| compound | space group | case | theory | remark | result | experiment |
|---|---|---|---|---|---|---|
| Hf6GeAs3P2 | #12 | - | r2SCAN | - | DOS at EF with SOC 0.35 per eV per atom | - |
| Au3K2CsP2 | #166 | - | r²SCAN+rVV10 | - | basal-plane hole effective mass 0.59 m_0; m*h,∥c 0.82 m_0 | - |
| RbCu2Br2Cl | Cmcm | - | r²SCAN+rVV10 shifted to the HSE06 gap | - | long-wavelength refractive index 1.84; high-frequency relative permittivity 3.39; n at 589 nm 1.88; long-wavelength Δn 0.023; Δn at 589 nm 0.025; constringence 29 | - |
| TiLaAs2 | #166 | - | r2SCAN | - | imaginary part of the interband dielectric function at 0.5 eV 66; imaginary part of the interband dielectric function at 0.75 eV 16; imaginary part of the interband dielectric function at 1 eV 8.9; imaginary part of the interband dielectric function at 1.25 eV 9.3; imaginary part of the interband dielectric function at 1.5 eV 11; imaginary part of the interband dielectric function at 2 eV 15 | - |
| C5H6AgClN2O4 | #2 | - | r²SCAN+rVV10 | - | incompressibility 20 GPa | - |
| ZrSn2F8 | C2/m | - | r²SCAN+rVV10 | has imaginary modes | frequency of the most unstable phonon mode -19 cm⁻¹; maximum phonon wavenumber 593 cm⁻¹; maximum ωLO(Γ) 591 cm⁻¹ | - |
| Al2Mn3ReGe2 | #115 | - | r2SCAN | - | net magnetization 0.20 μB per atom | - |
| C22H14Br2N2 | #30 | - | r²SCAN+rVV10 | - | average Bader volume of C 10.3 Å³; average Bader volume of H 6.7 Å³; average Bader volume of N 17.0 Å³; average Bader volume of Br 35.3 Å³ | - |
| CdK2SiTe4 | #42 | +2.25% biaxial strain in the (010) plane | PET-OMAD-S (machine-learned potential) | - | E_strained − E_unstrained 3.913 meV per atom; avg. in-plane stress (+ = tension) 0.889 GPa | - |
| YSc2As3 | P-3m1 | - | r2SCAN | - | absorption cross section per unit volume of a small sphere in water from 400 to 700 nm 12 μm²/μm³; absorption cross section per unit volume of a small sphere in water from 700 to 1350 nm 3.7 μm²/μm³ | - |
| SrBa3Cl8 | #139 | - | r2SCAN | - | r2SCAN band gap without spin-orbit coupling 5.77 eV | - |
| TiPbO3 | #11 | - | PBEsol | - | θD from the mean sound velocity 294.2 K | TiPbO3 (P4mm): Debye temperature = 337 K (polycrystal, calorimetric, specific heat) |